{"compound": "hexagonal Ti3Co3Si2Ge", "space_group": "P-6", "method": "MACE-MPA-0 (machine-learned potential)", "remark": "without LO-TO splitting", "highest zone-center phonon [cm⁻¹]": 410}
{"compound": "1T-HfS2", "space_group": "P-3m1", "system": "+3.6% [1-100] uniaxial strain", "method": "rev-vdW-DF2", "remark": "without LO-TO splitting", "highest zone-center phonon [cm⁻¹]": 320, "expt.": "unstrained HfS2 (1T, P-3m1): highest zone-centre phonon 340.2 cm⁻¹ (300 K, Raman scattering)"}
{"compound": "chalcopyrite AuInTe2", "method": "PET-MAD-S 1.6 (machine-learned potential)", "remark": "without LO-TO splitting", "highest zone-center phonon [cm⁻¹]": 163}
{"compound": "triclinic C24H12B2N4S4", "space_group": "P-1", "system": "under 1 GPa pressure", "method": "HSE06+D3(BJ)", "remark": "without LO-TO splitting", "highest zone-center phonon [cm⁻¹]": 3248}
{"compound": "α-LiAlH4", "space_group": "P21/c", "method": "r2SCAN meta-GGA", "remark": "without LO-TO splitting", "highest zone-center phonon [cm⁻¹]": 1920, "expt.": "highest zone-centre phonon 1837 cm⁻¹ (Raman)"}
{"compound": "B2 PdIn", "system": "under biaxial strain of +2% in the (111) plane, other dimensions fixed", "method": "r2SCAN meta-GGA", "remark": "without LO-TO splitting", "highest zone-center phonon [cm⁻¹]": 135}
{"compound": "hexagonal BaCdOSe", "space_group": "P63mc", "method": "r2SCAN meta-GGA", "remark": "without LO-TO splitting", "highest zone-center phonon [cm⁻¹]": 512}
{"compound": "orthorhombic WPdPt", "space_group": "Cmcm", "system": "constrained to the WPdNi lattice", "method": "r2SCAN meta-GGA", "remark": "without LO-TO splitting", "highest zone-center phonon [cm⁻¹]": 296}
{"compound": "tetragonal Ir2MgAl", "space_group": "P4/mmm", "method": "BLYP", "remark": "without LO-TO splitting", "highest zone-center phonon [cm⁻¹]": 350}
{"compound": "hexagonal Ba12Cl5F19", "space_group": "P-62m", "method": "r2SCAN meta-GGA", "remark": "without LO-TO splitting", "highest zone-center phonon [cm⁻¹]": 337}
{"compound": "Ta2Nb", "space_group": "I4/mmm", "method": "vdW-DF-cx", "remark": "without LO-TO splitting", "highest zone-center phonon [cm⁻¹]": 182}
{"compound": "tetragonal Zn4HgO5", "space_group": "I4/m", "method": "r2SCAN meta-GGA", "remark": "without LO-TO splitting", "highest zone-center phonon [cm⁻¹]": 565}